According to HSE06 hybrid DFT, a random alloy of Cd0.25Zn0.75Se (P63mc) has a calculated energy gap including spin-orbit interaction of 2.08 eV and a calculated E_g bowing factor of 0.46 eV. Measurements on Cd0.25Zn0.75Se (alloy, F-43m) find a band gap of 2.46 eV (film, 15 K, photoluminescence).
At the r2SCAN meta-GGA level, InMg2SbO6 (R3) (at 600 K) shows a median free path of the heat carriers of 32 nm, a median phonon group velocity (heat-carrying modes) of 3.7 km s⁻¹ and a median lifetime of the phonons responsible for heat conduction of 7.4 ps.
At the DFT-LDA level, Sc6RuTe2 (P-62m) shows a ΔH_f of -0.79 eV/atom.
According to r2SCAN with HSE06 band edges, the point defect Ti_Al in aluminium nitride (P42/mnm) has a ZPL (h⁺ capture at q = 0) of 3.69 eV, a Franck–Condon relaxation energy on hole trapping by the 0 charge state of 0.86 eV, a mean energy of the phonons coupled to hole capture by a centre of charge 0 of 80 meV, a lower bound on the electron–phonon coupling strength (Huang–Rhys S) for hole capture at defect charge 0 of 10.7, a classical nonradiative hole-trapping barrier (defect charge 0 before capture) of 2.33 eV and an emission peak energy for radiative hole capture in charge state 0 of 2.83 eV.